compound  symmetry  case  functional  result  observed
hexagonal Y2O2S  P-3m1  temperature: 300, grain: 20  Boltzmann equation in r2SCAN  mean lattice thermal conductivity at 300 K by the Boltzmann equation in r2SCAN 15.88 W/(m K); lattice thermal conductivity in its worst direction at 300 K by the Boltzmann equation in r2SCAN 12.57 W/(m K); ratio of the best direction's lattice thermal conductivity to the worst's at 300 K by the Boltzmann equation in r2SCAN 1.40; mean width of the phonons, as a share of their frequency, at 300 K by the Boltzmann equation in r2SCAN 1.1 %; share of the lattice thermal conductivity that is tunnelling between modes at 300 K by the Boltzmann equation in r2SCAN 1 %; lattice thermal conductivity in r2SCAN at 300 K in grains of 20 nm 5.2 W/(m K)  -
LuNaSi  F-43m, no. 216  temperature: 300, grain: 50  Boltzmann equation in r2SCAN  mean lattice thermal conductivity at 300 K by the Boltzmann equation in r2SCAN 13.28 W/(m K); lattice thermal conductivity in r2SCAN at 300 K in grains of 50 nm 3.4 W/(m K)  -
ZrCuSiAs-type LaZnAsO  P4/nmm  temperature: 300  Boltzmann equation in r2SCAN  mean lattice thermal conductivity at 300 K by the Boltzmann equation in r2SCAN 5.95 W/(m K)  -
CdUO4  Cmmm  temperature: 300  Boltzmann equation in r2SCAN  mean lattice thermal conductivity at 300 K by the Boltzmann equation in r2SCAN 8.93 W/(m K)  -
ThCeN2Te  Cmmm, no. 65  -  Boltzmann equation in r2SCAN  mean lattice thermal conductivity at 300 K by the Boltzmann equation in r2SCAN 6.26 W/(m K)  -
HfTeSe  P3m1, no. 156  temperature: 300  Boltzmann equation in r2SCAN+D4  mean lattice thermal conductivity at 300 K by the Boltzmann equation in r2SCAN 6.42 W/(m K)  -
LaYO2I2  P4mm  temperature: 300  Boltzmann equation in r2SCAN+D4  mean lattice thermal conductivity at 300 K by the Boltzmann equation in r2SCAN 3.91 W/(m K)  -
calcite-type ScBO3  R-3c, no. 167  temperature: 300, grain: 20  Boltzmann equation in r2SCAN  mean lattice thermal conductivity at 300 K by the Boltzmann equation in r2SCAN 17.94 W/(m K); lattice thermal conductivity in its worst direction at 300 K by the Boltzmann equation in r2SCAN 17.18 W/(m K); ratio of the best direction's lattice thermal conductivity to the worst's at 300 K by the Boltzmann equation in r2SCAN 1.07; mean width of the phonons, as a share of their frequency, at 300 K by the Boltzmann equation in r2SCAN 1.1 %; share of the lattice thermal conductivity that is tunnelling between modes at 300 K by the Boltzmann equation in r2SCAN 2 %; lattice thermal conductivity in r2SCAN at 300 K in grains of 20 nm 7.5 W/(m K)  thermal conductivity 23 W/(m K) (along c, 300 K, absolute steady-state longitudinal heat flow)
NiMgF6  R-3, no. 148  -  Boltzmann equation in r2SCAN+U  mean lattice thermal conductivity at 300 K by the Boltzmann equation in r2SCAN 10.48 W/(m K)  -
VCu2LiS4  P-42m, no. 111  temperature: 300  Boltzmann equation in r2SCAN  mean lattice thermal conductivity at 300 K by the Boltzmann equation in r2SCAN 5.77 W/(m K); lattice thermal conductivity in r2SCAN at 300 K in the worst direction 1.98 W/(m K); ratio of the lattice thermal conductivity in r2SCAN at 300 K in the best direction to that in the worst 3.9; mean width of the phonons, as a share of their frequency, in r2SCAN at 300 K 2.4 %; share of the lattice thermal conductivity that is tunnelling between modes at 300 K by the Boltzmann equation in r2SCAN 3 %  -
La2O2Te  I4/mmm, no. 139  temperature: 300  Boltzmann equation in r2SCAN  mean lattice thermal conductivity at 300 K by the Boltzmann equation in r2SCAN 7.72 W/(m K)  -